Calculated properties

V3ZnN (R-3m), double counting: fixed, bands: pbesol, kelvin: 600 by PBEsol+DMFT at 600 K with a fixed double counting -> magnetic-ion PDOS normalized to the total DOS at the poorer DMFT gap edge (0 when the gap is absent or determined by a wide band) 0.00 %, electronic heat capacity coefficient by DMFT 31.0 mJ/(mol K²)
hexagonal CuKTe (P6₃/mmc) by r2SCAN+rVV10 -> 50 K vibrational entropy 19.5 J/(mol K), 100 K vibrational entropy 52.5 J/(mol K), 200 K vibrational entropy 98.1 J/(mol K), 298 K vibrational entropy 126.6 J/(mol K), 600 K vibrational entropy 178.2 J/(mol K), 1000 K vibrational entropy 216.3 J/(mol K)
orthorhombic Zn₂RhCa₃ (Pnma) by r²SCAN -> energy above the convex hull 0.0 meV per atom, atomization energy per atom 2.82 eV/atom, total DOS at the Fermi energy 0.52 per eV per atom, unrenormalised electronic heat capacity coefficient 7.26 mJ/(mol K²), ρ 3.85 g/cm^3
CsLiF2 (C2/c) by r²SCAN -> 50 K vibrational entropy 20.0 J/(mol K), 100 K vibrational entropy 48.8 J/(mol K), 200 K vibrational entropy 93.2 J/(mol K), 298 K vibrational entropy 126.0 J/(mol K), 600 K vibrational entropy 190.0 J/(mol K), 1000 K vibrational entropy 240.0 J/(mol K)
Zr2Se3S3 (Pm) by r2SCAN+rVV10 -> Cv (T = 50 K) 48.0 J/(mol K), Cv (T = 100 K) 112.8 J/(mol K), Cv (T = 200 K) 165.6 J/(mol K), Cv (T = 298 K) 182.4 J/(mol K), Cv (T = 600 K) 195.2 J/(mol K), Cv (T = 1000 K) 197.6 J/(mol K)
BaMn2O3 (Immm) by r2SCAN+U -> Cv (T = 50 K) 27.0 J/(mol K), Cv (T = 100 K) 67.8 J/(mol K), Cv (T = 200 K) 112.2 J/(mol K), Cv (T = 298 K) 129.6 J/(mol K), Cv (T = 600 K) 144.0 J/(mol K), Cv (T = 1000 K) 147.6 J/(mol K)
cubic NbTi₃N₄ (Pm3̄m) by PBEsol -> wavenumber of the lowest-lying optical phonon at the Brillouin zone centre (negative if imaginary) 197.7 cm-1, direction-averaged CLTE at 300 K 6.936 ppm/°C, average Grüneisen parameter at 300 K 1.964, C_p at 300 K 154.00 J/(mol K), entropy at 298.15 K 139.60 J/(mol K)
Cu2AsSe4 (P-42m) by r²SCAN -> energy above the convex hull 59 meV per atom, atomization energy per atom 3.07 eV/atom, total DOS at the Fermi energy 0.76 per eV per atom, unrenormalised electronic heat capacity coefficient 12.53 mJ/(mol K²), ρ 5.42 g/cm^3
tetragonal Al₂CuNi₅ (I4/mmm) by r²SCAN -> energy above the convex hull 7 meV per atom, atomization energy per atom 4.69 eV/atom, total DOS at the Fermi energy 0.49 per eV per atom, unrenormalised electronic heat capacity coefficient 9.36 mJ/(mol K²), ρ 7.70 g/cm^3
scheelite-type VLuO₄ by r²SCAN -> 300 K volume 11.42 Å³ per atom, crystal density (300 K) 7.03 g/cm^3, static bulk modulus B_0 165 GPa, 0 K bulk modulus 161 GPa, 300 K bulk modulus 159 GPa, Cp at 300 K 111.6 J/(mol K); vs expt.: VLuO4 (I41/amd): volume = 12.80 Å³/atom (298 K, diffraction), bulk modulus = 147 GPa (powder, high-pressure X-ray diffraction in methanol-ethanol); VLuO4 (zircon type, I41/amd): density = 6.23 g/cm³
triclinic In₁₄HgGe₆S₂₈ (P1̄) by r2SCAN, harmonic -> r2SCAN first phonon gap ω_top/ω_bottom (no gap = 1) 1, r2SCAN-calculated energy of zero-point motion 32.3 meV per atom, vibrational entropy S_vib at 298 K (r2SCAN) 1725 J/(mol K)
orthorhombic Bi₂O₃ (P2₁2₁2₁) by a learned potential, harmonic, at constant volume, without any electrons' part, on a structure that the potential relaxed and DFT didn't -> harmonic phonon heat capacity at 298 K calculated with a machine-learned potential 109.0 J/(mol K); vs expt.: Bi2O3 (P21/c): heat capacity = 114 J/(mol K) (298.15 K, evaluated compilation)
L21 AlCo₂Nb, shear strain of +4.5% between the [001] and [110] directions by PBEsol+DMFT -> coefficient of the T-linear term in the electronic heat capacity 27.408 mJ/(mol K²)
monoclinic Pd₈SbSe₂ (C2/m) by r²SCAN -> energy above the convex hull 59 meV per atom, atomization energy per atom 3.93 eV/atom, total DOS at the Fermi energy 0.44 per eV per atom, unrenormalised electronic heat capacity coefficient 11.4 mJ/(mol K²), ρ 10.45 g/cm^3, E_form (SOC) -0.255 eV/atom
tetragonal ZnNiSc₂ (P4/mmm) by r²SCAN -> energy above the convex hull 30 meV per atom, atomization energy per atom 3.95 eV/atom, total DOS at the Fermi energy 0.68 per eV per atom, unrenormalised electronic heat capacity coefficient 6.40 mJ/(mol K²), ρ 5.24 g/cm^3
trigonal VTi₂C₃ (P3̄m1) by r2SCAN, quasi-harmonic to first order, at constant pressure, with the electrons' part, if any -> constant-pressure heat capacity C_p at 300 K computed with the r2SCAN functional 105.6 J/(mol K)